At the r²SCAN+rVV10 level, AlS [R-3m] shows a ρ_calc of 2.247 g/cm3, a mean nearest-neighbour distance of 2.310 Å, a lattice parameter along the a axis of 3.569 Å and an average distance from the Al site to its 4 nearest neighbors of 2.378 Å.
At the r2SCAN level, ZrPd7Ga2 [I4/mmm] shows an absorption cross section per unit volume of a small sphere in water from 400 to 700 nm of 12 μm²/μm³ and an absorption cross section per unit volume of a small sphere in water from 700 to 1350 nm of 3.2 μm²/μm³.
At the r²SCAN+rVV10 level, cubic Na₂Se(111) grown on SnSe(100) [Pnma] shows a work of separation of 0.366 J/m^2, a shortest distance across the interface of 3.06 Å and an interfacial dipole of -1.02 eV.
At the r2SCAN level, AlCuHf₂ [Amm2, orthorhombic] shows an Al quadrupolar coupling constant CQ (absolute value) of 10.1 MHz and a max. NQR freq. (Al) of 3.04 MHz.
According to r2SCAN, Cr₅C₄N [Amm2, orthorhombic] has a G of 284 GPa and an E of 677 GPa.
At the AM05 level, ZnCo₃Mn₅Nb₃ [P3m1, trigonal] shows a density of electronic states g(E) within roughly 0.4 eV on either side of the Fermi level of 1.182 states/eV per atom, a spin polarisation near the Fermi level of -2.29 % and a max. atomic spin moment ms of 0.518 Bohr magnetons.
At the RPA+ on HSE06's orbitals level, Te migration by the vacancy mechanism in Si (diamond-cubic, on Si's site, paired with a vacancy of Si, charge 0, unpaired electrons: 2) (remark: If the spin changes on the way, to 0 unpaired electrons, the barrier in r2SCAN could be as low as 1.95 eV; If the spin changes on the way, to 0 unpaired electrons, the barrier in HSE06 could be as low as 1.97 eV; The program warned of gap_may_close and lost_moment; this method missed its lab check) shows a 3D migration barrier of 2.06 eV.
At the PBEsol level, NbTaO₅ [Pm, monoclinic] ((001) plane strained biaxially by +1.6%) shows an energy relative to the unstrained structure of 9.448 meV atom⁻¹ and an average in-plane stress (σxx + σyy)/2 (tensile > 0) of 7.211 GPa.
According to r2SCAN, Ba4RhSbO8 [Cmmm] has an incompressibility of 113 GPa.
At the r2SCAN level, PdBa₃Na₂ [Cmmm, orthorhombic] shows an average Bader charge of Na of -0.24 e, an average Bader charge of Ba of 0.76 e and an average Bader charge of Pd of -1.79 e.
At the r2SCAN level, SnTiCu₂ [P6₃/mmc, hexagonal] shows an average volume per atom of 15.6 A^3/atom.
According to r²SCAN+rVV10, chalcopyrite GaInAs₂ has a Ga quadrupolar coupling constant CQ (absolute value) of 2.30 MHz, a max. NQR freq. (Ga) of 1.15 MHz, an EFG Vzz (As) of -0.78 ×10²¹ V/m², a ηQ(As) of 0.14, an As quadrupolar coupling constant CQ (absolute value) of 5.87 MHz and a max. NQR freq. (As) of 2.94 MHz.
At the PBE0 level, F in an interstitial position paired with a substitutional Hf impurity at the In site (Fᵢ–Hf_In) in ZnGaInO₄ [P2/m, monoclinic] (atomically ordered alloy) (remark: Hf_In–F_i can rearrange into a lower defect; F_i can rearrange into a lower defect) shows a pairing energy (Hf_In[+] + Fᵢ[−] ⇌ (Hf_In-Fᵢ)[0], positive means attraction) of 0.35 eV.
According to r²SCAN+rVV10, Sr₈ON₃ [P6₃mc, hexagonal] has a saturation magnetization of 0.041 T and a P(EF) of 76 %.
At the r²SCAN+U, by a search for non-collinear orders level, Mn₃Li₂GeO₆ [P3̄1m, trigonal] shows a net magnetisation with non-collinear spins allowed of 0.00 μB per formula unit.
According to HSE06, NaLiSrSe2 [P3m1] has an average volume per atom of 25.8 A^3/atom.
At the r2SCAN level, ZnCuY (001) [C2/m, monoclinic] (YCu termination above Zn) shows a half the trace of the surface stress tensor (tensile positive) of 0.2 N/m.
According to PBE0, a substitutional S impurity at the N site paired with a substitutional Li impurity at the Al site (S_N–Li_Al) in 2H-AlN has a pairing energy (Li_Al[+] + S_N[+] ⇌ (Li_Al-S_N)[2+], positive means attraction) of 1.15 eV, a pairing energy (Li_Al[0] + S_N[+] ⇌ (Li_Al-S_N)[+], positive means attraction) of 1.21 eV, a pairing energy (Li_Al[−] + S_N[+] ⇌ (Li_Al-S_N)[0], positive means attraction) of 1.47 eV and a pairing energy (Li_Al[2−] + S_N[+] ⇌ (Li_Al-S_N)[−], positive means attraction) of 1.97 eV.
According to EV93, Y₃NO₃ [R3̄m, rhombohedral] has a CBM effective mass of 0.63 m₀.
At the r2SCAN level, CrZr₅ [P4/mmm, tetragonal] shows a density of electronic states g(E) within roughly 0.2 eV on either side of the Fermi level of 1.238 states/eV per atom, a spin polarisation near the Fermi level of -18.15 % and a max. atomic spin moment ms of 2.895 Bohr magnetons.
At the r2SCAN level, AuNb₃Ti₆ [P2₁/m, monoclinic] shows a Ti–Au nearest-neighbor distance of 2.74 Å, a Ti–Nb nearest-neighbor distance of 2.74 Å and a Ti–Ti nearest-neighbor distance of 2.82 Å.
At the HSE06 level, a substitutional Sb impurity at the Ti site (Sb_Ti) in amorphous Ti₃₃.₃₃O₆₆.₆₇ (at.%) (average over sites) (remark: this method missed its lab check; a learned potential made the glass) shows a vertical charge transition level above the VBM, charge 0 to +1 of 1.66 eV, a vertical trap depth below the conduction band edge for q = 0 → +1 of 2.59 eV, a vertical charge transition level above the VBM, charge 0 to -1 of 3.57 eV, a vertical trap depth below the conduction band edge for q = 0 → -1 of 0.68 eV, a vertical charge transition level above the VBM, charge -1 to 0 of 1.01 eV and a vertical trap depth below the conduction band edge for q = -1 → 0 of 3.23 eV.
At the HSE06 level, AgPbSeF [P4/nmm] (-2% biaxial strain in the (001) plane) shows a calculated minimum vertical band gap of 2.401 eV, an energy relative to the unstrained structure of 5.107 meV atom⁻¹ and an average in-plane stress (σxx + σyy)/2 (tensile > 0) of -1.921 GPa.
According to HSE06, U2Co2Ga [P4/mbm] (remark: doubtful: it includes the strain energy of another functional's geometry) has a ΔEf of -0.02 eV atom⁻¹.
At the revTPSS level, ZrGeTe₄ [Cmc2₁, orthorhombic] shows an average volume per atom of 29.5 A^3/atom. Experimentally, it has a volume of 29.04 Å³/atom (150 K, diffraction).
At the r²SCAN+rVV10 level, ReLi₂Cl₆ [R3̄, rhombohedral] shows a ΔEf of -1.48 eV atom⁻¹.
According to LDA, AlCa₃O [Pm3̄m, cubic] has a minimum optical phonon frequency ω_min at the Γ point (imaginary modes negative) of 146.2 cm-1.
According to r2SCAN, Mg₂Ca₆N (111) [Fm3̄m, cubic] (slab thickness = 17.7 Å) has a work function Φ of 3.33 eV.
At the r2SCAN level, Cu₅NiLa₂ [Cmcm, orthorhombic] shows a reflectance at a wavelength of 450 nm of 54 %, a reflectance at a wavelength of 550 nm of 56 %, a reflectance at a wavelength of 633 nm of 61 % and a reflectance at a wavelength of 650 nm of 61 %.
According to HSE06+SOC, electrons in AsSe2 [C2/m] has a Seebeck coefficient at 900 K and a carrier concentration of 1e+18 cm⁻³ of -611 uV/K, a Seebeck coefficient at 900 K and a carrier concentration of 1e+19 cm⁻³ of -466 uV/K, a Seebeck coefficient at 900 K and a carrier concentration of 1e+20 cm⁻³ of -271 uV/K and a Seebeck coefficient at 900 K and a carrier concentration of 1e+21 cm⁻³ of -100 uV/K.
According to r2SCAN, RuRh3Zn2 [P4/mmm] has a (ρλ)_max (worst transport axis) of 17.9 ×10⁻¹⁶ Ω m².
At the HSE06 level, Mg₂BaCs₃F₉ [P3̄m1, trigonal] shows a calculated smallest valence-to-conduction band separation at the same k-point of 8.97 eV and a bandgap calculated with spin–orbit coupling (SOC) of 8.81 eV.